Computed values

* K2PuOs3O12 in C2: hybrid DFT (HSE06) calculated minimum direct band gap 0.60 eV
* GaCr(BO3)2 in No. 148: r2SCAN+U calculated minimum direct band gap 3.55 eV, calculated electronic band gap Eg with SOC included 3.53 eV
* n-decane (C10H22): hybrid DFT (HSE06) calculated minimum direct band gap 8.18 eV, calculated electronic band gap Eg with SOC included 8.12 eV
* trithorium tetranitride in No. 166: GW (G0W0@r2SCAN) calculated minimum direct band gap 2.95 eV, quasi-particle pole strength at the valence band top 0.77, renormalisation factor Z at the conduction-band minimum 0.80, calculated electronic band gap Eg with SOC included 2.39 eV, calculated smallest same-k valence-to-conduction gap with SOC 2.85 eV [observed: band gap = 1.7 eV]
* ZrSi2N4 in No. 169: DFT (r2SCAN) calculated minimum direct band gap 3.03 eV
* K2Au2Se3 in C2/c: r2SCAN+rVV10 calculated minimum direct band gap 1.79 eV, calculated electronic band gap Eg with SOC included 1.73 eV
* In2Sn2O7 in No. 227: hybrid DFT (HSE06) calculated minimum direct band gap 1.98 eV, calculated electronic band gap Eg with SOC included 1.96 eV, calculated smallest same-k valence-to-conduction gap with SOC 1.96 eV
* AgSnGeO5 in No. 15: hybrid DFT (HSE06) calculated minimum direct band gap 2.26 eV, calculated electronic band gap Eg with SOC included 2.17 eV